Computed values

## TaRh2Au (space group P4/mmm)
DFT (r2SCAN) results
states at Fermi level with spin-orbit coupling: 0.13 per eV per atom

## La$_3$RhS$_2$ (space group #139)
HSEsol+SOC results
volume: 25.1 Å³ per atom

## La$_2$MgInN (space group #123)
DFT (r2SCAN) results
interband ε2 (0.5 eV): 37
interband ε2 (0.75 eV): 20
interband ε2 (1 eV): 23
interband ε2 (1.25 eV): 22
interband ε2 (1.5 eV): 18
interband ε2 (2 eV): 19

## Mn2CoGe (space group P4/mmm), +3% biaxial strain in the (001) plane
HSE12 results
remark: doubtful: it relaxed to a cell whose proportions differ from the given one's by over 8%
magnetic moment: 2.62 μB per atom
experiment: unstrained Mn2CoGe (F-43m): saturation moment per atom = 0.7475 μB (polycrystal, 5 K, SQUID)

## Pd2CuZn3 (space group P4/mmm)
DFT (r2SCAN) results
remark: metallic, and in good metals electrons carry most of the heat
electronic thermal conductivity by Wiedemann Franz at 300 K: 120 W/(m K)
bulk over shear modulus: 3.19
longitudinal sound speed: 4.70 km/s
transverse sound speed: 2.21 km/s
mean sound speed: 2.49 km/s
Debye temperature: 311 K
minimum lattice thermal conductivity: 0.90 W/(m K)

## Cs2Pd(CO3)2 (space group C2/m)
DFT (r2SCAN) results
mean Bader charge (Cs): 0.90 e
mean Bader charge (Pd): 0.94 e
mean Bader charge (C): 2.32 e
mean Bader charge (O): -1.23 e

## K$_3$Fe$_2$Cl$_9$ (space group #164)
r²SCAN+U+rVV10 results
electron mass (in the ab plane): 2.3 m_e
electron mass (along c): 16 m_e

## La0.5Bi0.5ScO3/AgNb0.75Sb0.25O3 on AgNb0.75Sb0.25O3(001)
a dielectric-dependent hybrid + SOC results
hole barrier from the first layer into the second: 0.453 eV
calculated first layer's gap: 3.757 eV
calculated second layer's gap: 2.569 eV

## Cs$_3$SrCd$_2$Cl$_9$ (space group #164)
r²SCAN+rVV10 results
mean Bader charge (Cs): 0.88 e
mean Bader charge (Sr): 1.60 e
mean Bader charge (Cd): 1.24 e
mean Bader charge (Cl): -0.75 e

## GeV2O4F2 (space group Pnma)
r²SCAN+U results
electron effective mass: 15.00 electron masses

## SrCdSbH (space group #156)
r²SCAN shifted to the HSE06 gap results
calculated onset above band gap: 0.21 eV
onset of direct absorption at 10 per μm: 2.39 eV
direct absorption at 589 nm: 4.1 per μm
efficiency of an ideal solar cell 0.5 μm thick by direct absorption: 20.6 %

## RbUCl$_4$ (space group #15)
r²SCAN+U shifted to the HSE06 gap results
refractive index at 589 nm (along c): 0.82
refractive index at 589 nm (perpendicular to the bc plane): 1.79
refractive index at 589 nm (along b): 1.81

## MnAl$_3$ (space group #139), (101) facet, top layer Al, then Al and Mn
DFT (r2SCAN) results
work function: 4.24 eV

## NbW$_2$O$_6$ (space group #136)
DFT (PBEsol) results
density of states within about 0.4 eV of the Fermi level: 0.424 states/eV per atom

## Ga$_5$Al$_3$N$_5$P$_3$ (space group #156), In-for-Ga substitution (site 4 of 5), sublattice concentration 1/15
vdW-DF3-opt2 results
density of states within about 0.4 eV of the Fermi level: 0.074 states/eV per atom

## NiRhTaO$_6$ (space group #102)
r²SCAN+U shifted to the HSE06 gap results
refractive index at long wavelengths: 3.51
electronic permittivity: 12.3
refractive index at 589 nm: 2.64
birefringence at long wavelengths: 0.252
birefringence at 589 nm: 0.593
onset of direct absorption at 1 per μm: 1.16 eV